Compound; Space group; System; Functional; Remark; Result; measured
Y2SbS; Pnma; -; DFT-PBEsol; -; bulk modulus B 77 GPa; -
CoLa2Ni3P4; P-4m2, tetragonal; -; DFT (r2SCAN); -; g(E_F) 0.27 per eV per atom; -
C3Mg2; C2/m, monoclinic; point defect V_C, site at 0 0 0, multiplicity 2, Wyckoff letter a; r²SCAN with HSE06 band edges; further charges may be stable; "(1-/2-) charge transition level above the VBM 1.91 eV; (1-/2-) charge transition level below the CBM 0.39 eV"; -
LaMg4Y; F-43m, cubic; -; DFT-PBEsol; -; E_f -0.09 eV per atom; -
AlO4SiTl; R3c, rhombohedral; -; DFT (r2SCAN); -; average volume per atom 17.4 Å³/atom; AlO4SiTl (P21/c): volume 15.04 Å³/atom (diffraction)
TaB on SiGe(001); -; -; r²SCAN with HSE06 band edges; this method failed its lab check; "n-type Schottky barrier 0.57 eV; p-type Schottky barrier 0.46 eV"; -
YSc2Se3; Immm; -; DFT (r2SCAN); -; "ħω_p (intraband, unscreened) 4.95 eV; minimum unscreened plasma energy over polarizations 3.81 eV; lowest volume plasmon energy E_p 18.25 eV; plasmonic figure of merit −ε′/ε″ at 633 nm 1.2; α_s (opaque sample) 38 %; visible light transmittance of a 10 nm film 74 %"; -
Ga2LiNaS4; I-4, tetragonal; -; hybrid DFT (HSE06); -; "density 2.835 g/cm3; unit cell dimension a 5.940 angstrom"; -
Bi4P6Se18; P-1, triclinic; -; hybrid DFT (HSE06); -; "calculated lowest direct bandgap 2.15 eV; calculated fundamental gap including spin–orbit effects 1.61 eV; calculated min. direct gap (incl. SOC) 1.65 eV"; -
B4N5Sc; I-4m2, tetragonal; -; SevenNet-l3i5 (machine-learned potential); -; E_f -0.96 eV per atom; -
Au3C2O8; P2_1/c, monoclinic; -; DFT (r2SCAN); without LO-TO splitting; highest phonon wavenumber at q = 0 (without LO–TO splitting) 1487 cm-1; -
Ge3NaP3; Pmc2_1, orthorhombic; -; DFT (r2SCAN); -; average volume per atom 22.8 Å³/atom; volume 22.51 Å³/atom (93 K, diffraction)
(10-11) PTi surface; P6_3/mmc, hexagonal; top layer Ti, then P and, on the other side, top layer P, then Ti and P; DFT (r2SCAN); -; "averaged surface energy E_surf 1.61 J m-2; average tensile surface stress (τ_11 + τ_22)/2 0.7 N/m"; -
C5H6Br2N2; Cmce, orthorhombic; -; r²SCAN+rVV10; -; "hole effective mass along the a axis 1.1 mₑ; hole effective mass along the b axis 14 mₑ; hole effective mass along the c axis 24 mₑ"; -
AsZr2; I4/mmm, tetragonal; at the lattice parameters of Ti2As; DFT (r2SCAN); -; "mean nearest-neighbor separation 2.579 angstrom; average first-shell bond length around the Zr site 2.643 angstrom"; -
Mg2ScNbO6; R3; electrons; HSE06+SOC; -; "maximum PF/τ at 300 K 24 ×10¹⁰ W/(m K² s); maximum PF/τ at 600 K 37 ×10¹⁰ W/(m K² s); maximum PF/τ at 900 K 39 ×10¹⁰ W/(m K² s)"; -
Bi2Pd8Se; Immm, orthorhombic; -; DFT (r2SCAN); -; "average Bader volume of Pd 17.3 Å³; average Bader volume of Bi 19.6 Å³; average Bader volume of Se 15.7 Å³"; -
AgBaBr4Rb; P2_1/m, monoclinic; -; DFT (r2SCAN); -; E_g (r2SCAN, no SOC) 3.40 eV; -
GaTa4Te4Se4; F-43m; -; r²SCAN+rVV10; "has imaginary modes; without LO-TO splitting"; highest phonon wavenumber at q = 0 (without LO–TO splitting) 266 cm-1; -
PdCu4; P42/m; -; MACE-MPA-0 (machine-learned potential); -; E_f -0.07 eV per atom; -
Cu4P10Sn; R3m, rhombohedral; point defect Ge_P, Wyckoff site 9b, x = 0.17, y = 0.83, z = 0.33, growth conditions minimizing the defect formation energy; r²SCAN with HSE06 band edges; -; "formation energy at the VBM for charge state 0 1.15 eV; formation energy at the VBM for charge state -1 1.34 eV"; -
Sr2Ca3LaTe6; C2/m; -; r²SCAN+rVV10; -; average volume per atom 33.7 Å³/atom; -
Nd3Pt4; R-3, rhombohedral; -; DFT (r2SCAN); -; E_f -1.19 eV per atom; -
In0.875Al0.125P/In0.75Ga0.25P on InP(001); -; -; HSE06+SOC; -; "E_c(second layer) - E_c(first layer) -0.123 eV; E_v(first layer) - E_v(second layer) -0.113 eV; calculated band gap E_g of the first layer 1.573 eV; calculated band gap E_g of the second layer 1.337 eV"; -
AlFeRhTi; F-43m, cubic; holes; HSE06+SOC; -; "absolute Seebeck coefficient S(T = 900 K) at doping level N = 1e+18 cm⁻³ 646 μV K⁻¹; absolute Seebeck coefficient S(T = 900 K) at doping level N = 1e+19 cm⁻³ 468 μV K⁻¹; absolute Seebeck coefficient S(T = 900 K) at doping level N = 1e+20 cm⁻³ 276 μV K⁻¹; absolute Seebeck coefficient S(T = 900 K) at doping level N = 1e+21 cm⁻³ 122 μV K⁻¹"; -
Ca3Sb2S4Te2; R-3m; -; TPSS; doubtful: it includes the strain energy of another functional's geometry; E_f -1.30 eV per atom; -
B2Rh5ZnZr2; P4/mbm, tetragonal; -; DFT (r2SCAN); -; "absolute value of eQV_zz/h at the zinc nucleus 4.95 MHz; highest NQR transition frequency for Zn 1.48 MHz; electric field gradient (EFG) V_zz at boron nuclei -0.36 ×10²¹ V/m²; B quadrupolar asymmetry parameter η_Q 0.52; absolute value of eQV_zz/h at the boron nucleus 0.349 MHz; highest NQR transition frequency for B 0.182 MHz"; -
Zr2CN; R-3m; -; DFT (r2SCAN); -; average volume per atom 12.6 Å³/atom; -
fergusonite LuNbO4; C2/c, monoclinic; point defect V_O, crystallographic site 8f, atomic coordinates (0.25, 0.03, 0.79); r²SCAN with HSE06 band edges; -; free-to-bound emission linewidth at 300 K (hole capture in charge state +1) 0.65 eV; -
AgBa3Bi6Se13; P2_1/m, monoclinic; -; r²SCAN+rVV10; -; "number of electrons in occupied 4d states per Ag atom 9.7; occupied Ag 4d band center relative to the Fermi level -3.66 eV; number of electrons in occupied 5p states per Ba atom 6.0; occupied Ba 5p band center relative to the Fermi level -12.68 eV; number of electrons in occupied 6s states per Bi atom 2.0; occupied Bi 6s band center relative to the Fermi level -10.27 eV"; -
Fe3Hf2Sn; P6_3/mmc, hexagonal; -; DFT (r2SCAN); -; average volume per atom 16.0 Å³/atom; -
Fm-3m TiC(100) on F-43m GaSb(100); -; -; r²SCAN+rVV10; this method failed a lab check: work of separation; ideal work of separation 1.09 J m-2; -